r²SCAN predicts that Na2OsCdH6 in P-3m1, #164 has an effective mass of holes in the a–b plane of 7.1 m0 and a hole effective mass along the c axis of 2.6 m0. r²SCAN gives Ca2Pd2Pt in C2/c, #15 an unscreened Drude ħω_p of 3.08 eV, a minimum Drude plasma frequency over polarization directions of 2.66 eV, a lowest plasmon energy of 8.05 eV, a plasmonic figure of merit −ε′/ε″ at 633 nm of 0.04, a solar energy absorption of an opaque layer of 47 % and a visible transmittance T_vis at a film thickness of 10 nm of 31 %. r²SCAN gives PbSi3Ge4 in R3m, #160 (-0.75% (0001) biaxial strain) a min. optical phonon freq. at Γ (imag. as negative) of 34.85 1/cm. r²SCAN+rVV10 gives SrRuO3 (010) [Pnma] on a FePt (001) [P4/mmm] substrate a work of separation of 4.61 J/m^2, a shortest nearest-neighbor distance across the interface of 1.92 Å and an interfacial contact potential of 0.20 eV. HSE gives divanadium pentoxide in P-1, #2 (remark: doubtful: it relaxed to a cell whose proportions differ from the given one's by over 8%) a calculated E_gap of 3.65 eV. Experimentally, V2O5 (orthorhombic layered (Pmmn)) has an optical gap of 2.3 eV (single crystal, 300 K, transmission EELS). GGA-PBEsol predicts that C substituting for N (next to 3 Hf, 1 Sc and 2 Zr) in ScHf2ZrN4 in P2/m (1 in 16) has a D(E) averaged from about 0.4 eV below to about 0.4 eV above EF of 0.275 states/eV per atom. MACE-MPA-0 (machine-learned potential) predicts that NbW2Mo8 in C2/m (+1.2% biaxial strain in the (001) plane) has an energy relative to the unstrained structure of 5.571 meV per atom and a mean in-plane stress (negative in compression) of 4.589 GPa. r²SCAN predicts that N vacancy in Si2N2O in Cmc21 (remark: v_N can rearrange into a lower defect; at or just beyond a band edge in HSE06) has a transition level ε(2−/3−) measured from the VBM of 6.08 eV. r²SCAN+rVV10 predicts that YB2 (10-10) [P6/mmm] on a Sb2Te3 (0001) [R-3m] substrate has a shortest nearest-neighbor distance across the interface of 2.90 Å and a dipole-induced potential shift at the interface of -1.86 eV. r²SCAN and r²SCAN+rVV10 predicts that Sr2ZnBiP in P21/m, #11 has a static dielectric constant ε0 of 17.3. r²SCAN+U predicts that FePdO4 in I41md (remark: without LO-TO splitting) has a maximum zone-center phonon frequency (no LO-TO splitting) of 700 1/cm. r²SCAN+rVV10 shifted to the HSE06 gap gives K3TlCe2S6 in C2/m, #12 a long-wavelength index of refraction of 2.46, a high-frequency relative permittivity of 6.03, a n at 589 nm of 2.67, a double refraction at long wavelengths of 0.448, a birefringence (λ = 589 nm) of 0.645 and an energy at which direct absorption first reaches 1 per micrometre of 1.44 eV. r²SCAN predicts that β-zirconium monosilicide has a F_vib including zero-point energy at 50 K of 47 meV per atom, a F_vib including zero-point energy at 100 K of 46 meV per atom, a F_vib including zero-point energy at 200 K of 35 meV per atom, a F_vib including zero-point energy at 298 K of 15 meV per atom, a F_vib including zero-point energy at 600 K of -87 meV per atom and a F_vib including zero-point energy at 1000 K of -280 meV per atom. r²SCAN+SOC gives holes in CuPO3 in R-3 (remark: The holes are so heavy that they may hop rather than move in bands, which the calculation assumes) a max. power factor/τ (T = 300 K) of 4.9 ×10¹⁰ W/(m K² s), a max. power factor/τ (T = 600 K) of 6.2 ×10¹⁰ W/(m K² s) and a max. power factor/τ (T = 900 K) of 7.6 ×10¹⁰ W/(m K² s). r²SCAN+rVV10 gives Rb2TiI2Cl4 in I4/mmm, #139 a formation energy of -1.86 eV atom⁻¹. r²SCAN gives stannite Cu2BeSnS4 (at T = 600 K) a lattice contribution to the thermal conductivity parallel to a of 3.2 W m⁻¹ K⁻¹, a LTC along the b-axis of 3.2 W m⁻¹ K⁻¹ and a phonon thermal conductivity parallel to c of 3.1 W m⁻¹ K⁻¹. r²SCAN with HSE06 band edges gives Y vacancy in YCuOSe in P4/nmm (in the growth that favours it most) (remark: further charges may be stable) a defect formation energy at mid-gap of 1.55 eV. r²SCAN predicts that MgPd6Bi in P4/mmm, #123 has an average interband dielectric loss factor ε″ over the 800–2500 nm band of 38. r²SCAN gives CaIn2F8 in C2/m, #12 a Ca-projected mean phonon frequency of 229 1/cm, an In-projected mean phonon frequency of 180 1/cm and a F-projected mean phonon frequency of 285 1/cm. rSCAN gives YTi2 in R-3m, #166 (in the unit cell of YSc2) a D(E) averaged from about 0.2 eV below to about 0.2 eV above EF of 1.579 states/eV per atom and an average vF of 1.771 10⁵ m/s. r²SCAN+SOC gives ordered Hg0.5Zn0.5S in Pmn21, #31 (remark: The undoped crystal's own electrons and holes change the coefficient by 10 μV/K or more up to 10¹⁸ per cm³ at 900 K, and the second set's often at heavier doping and lower temperature too. Those values hang on the gap, and on giving electrons and holes the same relaxation time. r2SCAN usually makes a gap too narrow. HSE06 gives these bands a gap of 1.48 eV) an undoped thermopower S at 600 K with relaxation time inversely proportional to the DOS of -697 uV/K and an undoped thermopower S at 900 K with relaxation time inversely proportional to the DOS of -458 uV/K. r²SCAN gives Dy4Te3S4 in C2/m, #12 a bulk modulus B of 56 GPa. r²SCAN predicts that Sr2PdAg3In4 in P-4m2 has a minimum Ag–In interatomic distance of 2.70 Å, a minimum Pd–In interatomic distance of 2.70 Å and a minimum Sr–Ag interatomic distance of 3.57 Å. r²SCAN+SOC predicts that cubic trisodium bismuthide (remark: The undoped crystal's own electrons and holes change the coefficient by 10 μV/K or more up to 10¹⁹ per cm³ at 300 K, up to 10²⁰ at 600 K and up to 10²⁰ at 900 K, and the second set's often at heavier doping and lower temperature too. Those values, of which some even have their sign reversed, hang on the gap, and on giving electrons and holes the same relaxation time. r2SCAN can close a real gap. HSE06 gives these bands no gap) has a thermopower S (undoped, T = 300 K) of -68 uV/K, a thermopower S (undoped, T = 600 K) of -68 uV/K and a thermopower S (undoped, T = 900 K) of -83 uV/K. r²SCAN with HSE06 band edges gives VRuAs in F-43m, #216 a p-type pinning level above the valence band edge of 0.29 eV and an n-type doping limit below the CBM of 0.04 eV. r²SCAN gives ordered Cd0.8Zn0.2O in I4, #79 a Ps of 8.1 μC/cm2, a ferroelectric switching barrier (upper bound) of 0.3 meV per atom, an upper bound to the double-well depth of the polar distortion of 0.3 meV per atom, an intrinsic coercive field Ec (upper bound) of 0.9 MV/cm and an energy difference ΔE (non-polar reference minus polar structure) of 0.3 meV per atom. r²SCAN gives the (01-12) face of Ta2CoAl3 in R-3m, #166 (terminated by half a layer of Al over Ta) a direction-averaged surface stress (tensile positive) of 3.5 N/m. HSE03 gives a (110) slab of Sc4Ru3Si (film thickness ~9 Å, plane indexed on the ordered lattice, Os replacing the outermost Ru atoms) a calculated E_gap of 0.00 eV. r²SCAN+SOC predicts that the (11-20) surface of Ag6InAl in R-3 (3.8 Å film) has a work function of 4.30 eV. r²SCAN and r²SCAN+rVV10 gives rubidium tetrathiophosphate in Pnma, #62 a static dielectric constant ε0 of 7.0. AM05 gives V5MnSi2 in P-4m2 a D(E) averaged from about 0.2 eV below to about 0.2 eV above EF of 0.715 states/eV per atom. r²SCAN with HSE06 band edges predicts that Li-site Ce in lithium boronitride in P21/c, #14 (4e site (0.25, 0.52, 0.5)) (remark: further charges may be stable) has a number of unpaired electrons per defect of charge +3 of 0.00, a number of unpaired electrons per defect of charge +2 of 1, a number of unpaired electrons per defect of charge +1 of 2, a number of unpaired electrons per defect of charge 0 of 1 and a number of unpaired electrons per defect of charge -2 of 1.